First-principles data

* Er3Tl4 in R-3: r2SCAN ΔHf -0.38 eV/atom
* PbCu2GeS4 in I-42m: HSE06 ΔHf -0.43 eV/atom
* LiSrBS3 in Pnma: r2SCAN ΔHf -1.45 eV/atom
* PrNi5 in P6/mmm: PBEsol ΔHf -0.24 eV/atom; vs observed: formation enthalpy -161 kJ/mol, or -0.278 eV/atom (298 K, aluminium solution calorimetry)
* β1-trinickel silicide: LAK ΔHf -0.32 eV/atom; vs observed: formation enthalpy -35.5 kcal/mol (298 K)
* Ti6ZnIn in P4/mmm: r2SCAN ΔHf -0.14 eV/atom
* W3Co2Al in P21/m: r2SCAN ΔHf -0.09 eV/atom
* RbOs2O6 in Fd-3m: r2SCAN+rVV10 ΔHf -1.36 eV/atom
* CaPdAgGa in R3m: r2SCAN ΔHf -0.50 eV/atom
* R-phase bismuth ferrite: HSE06 ΔHf -1.42 eV/atom
* Ba4Sm4Zn3PtO15 in P63mc: r2SCAN ΔHf -2.73 eV/atom
* Nb2CuC in P63/mmc: r2SCAN ΔHf -0.24 eV/atom
* InGaAlSb3 in P3m1: r2SCAN ΔHf -0.23 eV/atom
* Pd4CuAuSn4 in C2/m: rev-vdW-DF2 (remark: doubtful: it includes the strain energy of another functional's geometry) ΔHf -0.37 eV/atom
* Ta2CoAu in P4mm: r2SCAN ΔHf -0.07 eV/atom
* 1T-tantalum disulfide: RPA@r2SCAN ΔHf -1.22 eV/atom; vs observed: TaS2 (hexagonal): formation enthalpy -354 kJ/mol (298 K)
* Cu5C2S in P1: r2SCAN ΔHf -0.03 eV/atom
* Cd3HgS2Te2 in R3m: LDA ΔHf -0.40 eV/atom
* CaMnO3 in Pnma: r2SCAN+U ΔHf -2.54 eV/atom; vs observed: formation enthalpy -1238 kJ/mol (powder)
* C17H10ClN3O2 in P-1: r2SCAN+rVV10 ΔHf -0.05 eV/atom
* Ag4IBr3 in I-42m: r2SCAN+rVV10 ΔHf -0.33 eV/atom
* NBrCl in P-1: r2SCAN+rVV10 ΔHf -0.09 eV/atom
* Tl2BaI4 in Cmmm: r2SCAN+rVV10 ΔHf -1.25 eV/atom
* MgZr2Pt in P4mm: r2SCAN-L (remark: doubtful: it includes the strain energy of another functional's geometry) ΔHf -0.53 eV/atom